{"formula": "GeS", "sg": "#186", "case": "2D sheet, 3L", "xc": "rVV10", "remark": "doubtful", "surface ionisation energy [eV]": 6.21, "lab value": "GeS (orthorhombic (GeS-type, Pnma)): surface ionisation energy = 5.7 eV (photoemission)"}
{"formula": "(112̄0) SrMgZn₂ surface", "sg": "#166", "case": "t_film = 4.6 Å", "xc": "DFT (PBEsol)", "mean nearest-neighbour (NN) spacing [Å]": 2.760, "distance between the top and bottom atomic planes of the slab [Å]": 2.826, "closest atom–atom distance [Å]": 2.576}